According to r2SCAN+U, FeHfTaO₆ (P4₂nm) has a maximum integrated spin magnetization within an atomic sphere of 4.06 μB and a ΔE (lowest non-altermagnetic order minus lowest altermagnetic order) of -6.9 meV per magnetic atom. According to r2SCAN+U+rVV10, FeSeBr7 (Pc) has a maximum integrated spin magnetization within an atomic sphere of 3.88 μB and a ΔE (lowest non-altermagnetic order minus lowest altermagnetic order) of -0.4 meV per magnetic atom. At the DFT-r2SCAN level, Sc₄FeCu (P4/mmm) shows a maximum integrated spin magnetization within an atomic sphere of 2.33 μB. According to DFT-r2SCAN, SnV₃S₆ (P6₃22) has a maximum integrated spin magnetization within an atomic sphere of 0.82 μB and a ΔE (lowest non-altermagnetic order minus lowest altermagnetic order) of -13 meV per magnetic atom. At the r2SCAN+U level, BaLaFeTiO₆ (F4̄3m) shows a maximum integrated spin magnetization within an atomic sphere of 3.99 μB. According to DFT-r2SCAN, V₅Rh₄Pd (P4/mmm) has a maximum integrated spin magnetization within an atomic sphere of 0.93 μB. According to DFT-r2SCAN, V₂Cr₆Mn (C2/m) has a maximum integrated spin magnetization within an atomic sphere of 2.81 μB. According to r2SCAN+U, Mg14MnVO16 (Pmmm) has a maximum integrated spin magnetization within an atomic sphere of 4.14 μB. According to r2SCAN+U+rVV10, Fr₃MnO₄ (Imm2) has a maximum integrated spin magnetization within an atomic sphere of 1.56 μB. According to DFT-r2SCAN, copper cobalt tin selenide (I4̄2m) has a maximum integrated spin magnetization within an atomic sphere of 2.27 μB. According to r2SCAN+rVV10, LiBiUS4 (Imma) has a maximum integrated spin magnetization within an atomic sphere of 1.91 μB. Measurements on MnAlF5 (phase not stated) find an ordered moment of 4.05 μB (for Mn, 1.2 K). At the r2SCAN+U level, MnAlF5 (Immm) shows a maximum integrated spin magnetization within an atomic sphere of 4.18 μB. At the DFT-r2SCAN level, AgHfTeO₆ (C2/c) shows a maximum integrated spin magnetization within an atomic sphere of 0.47 μB and a ΔE (lowest non-altermagnetic order minus lowest altermagnetic order) of -0.8 meV per magnetic atom. At the r2SCAN+rVV10 level, Cs₂PaS₃ (C2/m) shows a maximum integrated spin magnetization within an atomic sphere of 0.95 μB. According to r2SCAN+U+rVV10, RbCu₂ThCl₈ (P1̄) has a maximum integrated spin magnetization within an atomic sphere of 0.31 μB. According to r2SCAN+U, Sr2CuO2(CO3) (I4/m) has a maximum integrated spin magnetization within an atomic sphere of 0.58 μB, a mean spin-splitting energy over the uppermost 1 eV of the occupied bands of 0.013 eV, a mean spin-splitting energy over the first 1 eV of the unoccupied bands of 0.017 eV and a ΔE (lowest non-altermagnetic order minus lowest altermagnetic order) of -0.1 meV per magnetic atom. According to DFT-r2SCAN, NbCrSi (Pnma) has a maximum integrated spin magnetization within an atomic sphere of 2.42 μB and a ΔE (lowest non-altermagnetic order minus lowest altermagnetic order) of -295 meV per magnetic atom. According to DFT-r2SCAN, Co₅InAl₄ (P4/mmm) has a maximum integrated spin magnetization within an atomic sphere of 0.90 μB. According to r2SCAN+U, Gd₂FeSbO₇ (Imma) has a maximum integrated spin magnetization within an atomic sphere of 6.85 μB, a mean spin-splitting energy over the uppermost 1 eV of the occupied bands of 0.055 eV, a mean spin-splitting energy over the first 1 eV of the unoccupied bands of 0.020 eV and a ΔE (lowest non-altermagnetic order minus lowest altermagnetic order) of 0.5 meV per magnetic atom. At the r2SCAN+U level, CsNiScF6 (Imma) shows a maximum integrated spin magnetization within an atomic sphere of 1.75 μB and a ΔE (lowest non-altermagnetic order minus lowest altermagnetic order) of -0.2 meV per magnetic atom. At the DFT-r2SCAN level, Gd₃ReO₇ (Cmcm) shows a maximum integrated spin magnetization within an atomic sphere of 6.87 μB, a mean spin-splitting energy over the uppermost 1 eV of the occupied bands of 0.010 eV, a mean spin-splitting energy over the first 1 eV of the unoccupied bands of 0.003 eV and a ΔE (lowest non-altermagnetic order minus lowest altermagnetic order) of 0.2 meV per magnetic atom. According to DFT-r2SCAN, TiAg₄ (I4/m) has a maximum integrated spin magnetization within an atomic sphere of 1.01 μB. According to DFT-r2SCAN, MnNi₂Pt (I4̄m2) has a maximum integrated spin magnetization within an atomic sphere of 3.72 μB. At the r2SCAN+U level, Ca₃Fe₂Si₃O₁₂ garnet shows a maximum integrated spin magnetization within an atomic sphere of 4.07 μB and a ΔE (lowest non-altermagnetic order minus lowest altermagnetic order) of -1.0 meV per magnetic atom. According to r2SCAN+U, barium cobalt vanadate (I4₁/acd) has a maximum integrated spin magnetization within an atomic sphere of 2.59 μB, a mean spin-splitting energy over the uppermost 1 eV of the occupied bands of 0.017 eV, a mean spin-splitting energy over the first 1 eV of the unoccupied bands of 0.013 eV and a ΔE (lowest non-altermagnetic order minus lowest altermagnetic order) of 0.1 meV per magnetic atom. Experiment gives Co3(PO4)2 (P21/c) an ordered moment of 3.49 μB (single crystal, for Co, 4.2 K, single-crystal neutron diffraction). According to r2SCAN+U, farringtonite-type cobalt(II) phosphate has a maximum integrated spin magnetization within an atomic sphere of 2.64 μB and a ΔE (lowest non-altermagnetic order minus lowest altermagnetic order) of -0.8 meV per magnetic atom. According to DFT-r2SCAN, SrRhRuO₆ (P312) has a maximum integrated spin magnetization within an atomic sphere of 1.15 μB.